Calculated properties

FeGaO3 (iron gallium oxide) in P63/mmc, No. 194 by r²SCAN+U → computed Eg (direct) 2.00 eV [experimental value: FeGaO3 (rhombohedral, R3c): band gap 2.26 eV (film, nanostructure, UV-vis absorption)]
C in Fd-3m, No. 227, biaxial ε∥ = -1%, (001) plane by DFT (PBEsol) → electron effective mass 0.39 mₑ [experimental value: unstrained C (diamond, Fd-3m): electron mass 0.386 m_e (single crystal, conductivity, time-resolved cyclotron resonance)]
half-Heusler MgCuBi by DFT (PBEsol) → E_form -0.1 eV atom⁻¹
ScGaAlN3 (scandium gallium aluminum nitride) in P3m1, No. 156 by DFT (PBEsol) → minimum optical phonon frequency ω_min at the Γ point (imaginary modes negative) 135.2 cm^-1, orientationally averaged electronic relative permittivity εr,∞ 7.967, polarization-averaged long-wavelength refractive index 2.822, extraordinary minus ordinary refractive index -0.056
K6HgSe4 in P63mc by r²SCAN+rVV10 → low-frequency dielectric constant 8
HgIr2O6 in C2/m by r²SCAN linear response, Monte Carlo → Néel point calculated by the linear-response method 305 K
BiICl2 in C2/m, No. 12, (001) surface plane, against: InP by band alignment (HSE06, as a correction to r²SCAN+rVV10) → barrier height for electron injection from InP (HSE06) 0.07 eV, HSE06 VBO for holes coming from InP 1.78 eV, minimum band offset relative to InP (HSE06) 0.07 eV
BeZnS2 (beryllium zinc sulfide) in P-4m2, No. 115 by DFT (LDA) → harmonic mean of the directional hole effective masses 0.428 mₑ